First-principles data

[HSE06] alpha-quartz SiO2 (space group P3221), Ge on Si's site next to S on O's site: binding energy (positive if they attract) (Ge_Si(0) + S_O(+1) → Ge_Si–S_O(+1)) = 0.45 eV, binding energy (positive if they attract) (Ge_Si(0) + S_O(0) → Ge_Si–S_O(0)) = 0.66 eV, binding energy (positive if they attract) (Ge_Si(-1) + S_O(0) → Ge_Si–S_O(-1)) = 1.03 eV
[r²SCAN] B2 YIn, (211) face: surface energy = 1.02 J/m2
[MS-B86bl] Co7Ga (space group Fm-3m): density of states within about 0.2 eV of the Fermi level = 0.675 states/eV per atom, spin polarisation near the Fermi level = -43.35 %, largest spin moment on one atom = 1.626 μB
[r2SCAN+rVV10] Hg₂Tl₆Te₃ (space group P1̄, no. 2): calculated band gap with spin-orbit coupling = 0.00 eV
[r²SCAN] vacancy-ordered double perovskite Cs₂TeBr₆ (space group Fm3̄m, no. 225), +0.75% axial strain in the [001] direction: volume = 37.7 Å³/atom; vs measured: unstrained Cs2TeBr6 (Fm-3m): volume = 35.71 Å³/atom (diffraction)
[GW (G0W0@r2SCAN)] SrMg₂Ga₂N₄ (space group Cm, no. 8): calculated band gap = 3.33 eV
[r²SCAN] stetindite (CeSiO₄), 300 K: frequency below which heat is carried in 100 nm grains (50%) = 98 cm-1, frequency below which heat is carried in 100 nm grains (90%) = 285 cm-1
[r²SCAN] Ti₃Co₄Rh (space group R3̄m, no. 166): elastic constant C33 = 331.3 GPa, elastic constant C44 = 56.66 GPa, Poisson's ratio (Hill average) = 0.367, longitudinal speed of sound in a polycrystal = 6.041 km/s, transverse speed of sound in a polycrystal = 2.772 km/s, elastic Debye temperature = 401.1 K
[r²SCAN] SrAg₂Zn₄ (space group I4/mmm, no. 139): bulk modulus = 71 GPa
[r2SCAN+rVV10] BaPd₂GeSe₄ (space group I4̄2m, no. 121): resistivity times mean free path along worst axis = 68.8 ×10⁻¹⁶ Ω m²
[the RPA on formation and cohesion (on r2SCAN's orbitals)] MoCoB (space group Pnma, no. 62) (remark: from ferromagnetic hcp Co): formation energy by the RPA = -0.40 eV per atom
[r2SCAN+U] Cr(BF₄)₂ (space group C2/c, no. 15): effective density of valence states at 300 K = 8.4e+20 per cm³, distance to the next valence band of its spin = 0.00 eV
[r²SCAN] Ba₃InRuIrO₉ (space group P6₃mc, no. 186): electron density of states mass = 13 m_e, effective density of conduction states at 300 K = 1.2e+21 per cm³, distance to the next conduction band of its spin = 0.00 eV, hole mass = 8.0 m_e, hole density of states mass = 10 m_e, effective density of valence states at 300 K = 8.4e+20 per cm³
[r2SCAN+rVV10] CuInHfTe₂Se (space group Cmcm, no. 63): energy above hull = 87 meV/atom, cohesive energy = 4.22 eV/atom, density = 7.60 g/cm³, formation energy with spin-orbit coupling = -0.683 eV/atom
[r2SCAN+rVV10] Pd(110)/LuVO₄(100): shortest distance across = 2.05 Å, interface dipole = -0.0286 eV
[r²SCAN] SrAg₂Al₅ (space group Immm, no. 71): interband ε2 (3 eV) = 17, interband ε2 (5 eV) = 3.3